Simulation summary

According to HSE06 hybrid DFT, guanidinium hexafluorosilicate (space group C2/m) has a calculated band gap of 6.73 eV. At the HISS level, BaLa2O4 (space group Fd-3m) shows a calculated widest gap near the Fermi level of 5.542 eV and a calculated gap between filled and empty levels of 5.542 eV. According to rSCAN, 2H-LiS2Ta has a calculated band gap of 0.87 eV. At the r2SCAN+rVV10 level, Cl4NbORb (space group C2) shows a hole mass (at 3° from a) of 1.8 m_e, a hole mass (at 3° from the normal to the ab plane) of 8.5 m_e and a hole mass (along b) of 9.0 m_e. According to r2SCAN+rVV10, Ca4N2Se (space group Fd-3m) has a density of 2.86 g/cm³, an energy above competing phases of 88 meV/atom and a cohesive energy of 4.33 eV/atom. Measurements on YVO4 (I41/amd) find a thermal conductivity of 9.5 W/(m K) (single crystal, along c, undoped, approximate literature average). According to Boltzmann equation in r2SCAN, YVO4 (space group I41/amd) (temperature: 300) has a mean lattice thermal conductivity at 300 K by the Boltzmann equation in r2SCAN of 8.95 W/(m K), a lattice thermal conductivity in its worst direction at 300 K by the Boltzmann equation in r2SCAN of 7.94 W/(m K), a ratio of the best direction's lattice thermal conductivity to the worst's at 300 K by the Boltzmann equation in r2SCAN of 1.38, a mean width of the phonons, as a share of their frequency, at 300 K by the Boltzmann equation in r2SCAN of 1.91 % and a share of the lattice thermal conductivity that is tunnelling between modes at 300 K by the Boltzmann equation in r2SCAN of 5.12 %. At the r2SCAN meta-GGA level, GdIrBN (space group P4/nmm) shows a resistivity times mean free path along worst axis of 95.0 ×10⁻¹⁶ Ω m². At the r2SCAN meta-GGA level, Ni2PdCu9 (space group P4/mmm) shows an electrons per atom (filled shells, Ni 3d) of 9.0, a band centre from the Fermi level (filled shells, Ni 3d) of -1.23 eV, an electrons per atom (filled shells, Pd 4d) of 9.5, a band centre from the Fermi level (filled shells, Pd 4d) of -3.04 eV, an electrons per atom (filled shells, Cu 3d) of 9.8 and a band centre from the Fermi level (filled shells, Cu 3d) of -2.75 eV. At the HSE06 hybrid DFT level, Ag3F6I2Tc (space group P-1) shows a calculated gap of one spin of 3.09 eV. According to r2SCAN meta-GGA, interstitial H in Pd7TlGe2 (space group I4/mmm) has a binding energy of one added H atom of -0.47 eV, a volume that one added H atom takes up of 2.6 Å³ and a change of the cell's net moment with one H atom added of 0.00 μB. According to r2SCAN meta-GGA, O6Rh2Sb (space group P42/mnm) has an elastic constant (C11) of 285 GPa, an elastic constant (C12) of 228 GPa, an elastic constant (C13) of 170 GPa, an elastic constant (C33) of 519 GPa, an elastic constant (C44) of 107 GPa and an elastic constant (C66) of 225 GPa. When unstrained Ga4Se3S (alloy, P-6m2) is measured, the highest zone-centre phonon is 324.9 cm⁻¹ (300 K, Raman scattering). According to r2SCAN+D3(BJ), Ga4Se3S (space group P63mc) (-1.2% biaxial strain in the (0001) plane) (remark: without LO-TO splitting) has a highest zone-center phonon frequency of 342 cm-1. At the HSE06 + spin-orbit coupling level, electrons as charge carriers in P2PtS6 (space group C2) shows a highest power factor over relaxation time (300 K) of 18 ×10¹⁰ W/(m K² s), a highest power factor over relaxation time (600 K) of 32 ×10¹⁰ W/(m K² s) and a highest power factor over relaxation time (900 K) of 35 ×10¹⁰ W/(m K² s). According to PBEsol+DMFT, Fe3S (space group I-4) has a largest lasting moment of a d shell in the paramagnet of 1.426 μB, a largest instantaneous moment of a d shell of 2.183 μB and a mass enhancement of the quasiparticles of 2.626. At the DD-r2SCANH level, O10SSeSn2 (space group C2) (under 3 GPa pressure) shows a calculated band gap of 6.18 eV. At the optB88-vdW level, I4In2Se (space group I4/mmm) shows a lowest optical phonon at the zone centre (negative if imaginary) of 15.65 cm⁻¹. According to r2SCAN+rVV10 shifted to the HSE06 gap, Bi2Ca2Mg (space group Cmc21) has a refractive index at 589 nm (along a) of 4.38, a refractive index at 589 nm (along b) of 4.66 and a refractive index at 589 nm (along c) of 4.16. According to r2SCAN+U, F6LiMoNa (space group C2/c) has an energy above hull of 14 meV/atom and a density of 3.46 g/cm³. According to r2SCAN+rVV10, ScSe4Y2 (space group Imma) has an elastic constant (C44) of 36.0 GPa, an elastic constant (C55) of 33.7 GPa and an elastic constant (C66) of 53.9 GPa. At the r2SCAN meta-GGA level, Cs4Np3Si4O17 (space group C2/m) shows an energy above hull of 14 meV/atom, a cohesive energy of 5.97 eV/atom, a density of 5.46 g/cm³ and a formation energy with spin-orbit coupling of -3.031 eV/atom. According to r2SCAN+rVV10, BaIn2P2 (space group P21/m) (T/K = 600) has a lattice thermal conductivity of 1.5 W/(m K), an isotopically pure lattice thermal conductivity of 1.5 W/(m K), a lattice thermal conductivity in 100 nm grains of 1.2 W/(m K), a lattice thermal diffusivity of 1.0 mm²/s, an isochoric heat capacity of 1.50 MJ/(m³ K) and a heat capacity weighted anharmonic linewidth percent of frequency of 2.4. At the r2SCAN meta-GGA level, BiRuSe (space group P21/c) (T/K = 600) shows a frequency below which heat is carried (50%) of 46 cm-1 and a frequency below which heat is carried (90%) of 99 cm-1. At the r2SCAN+D3(BJ) level, CdMgSc8Zr2 (space group I4/mmm) (-0.8% isotropic strain within the (110) plane) shows a density of states within about 0.4 eV of the Fermi level of 1.286 states/eV per atom, an energy relative to the unstrained cell of 1.169 meV/atom and a mean in-plane stress, positive in tension of -1.080 GPa. At the HSE06 hybrid DFT level, As4Ca3Co3O16 (space group P21/c) shows a calculated least direct gap of 4.21 eV.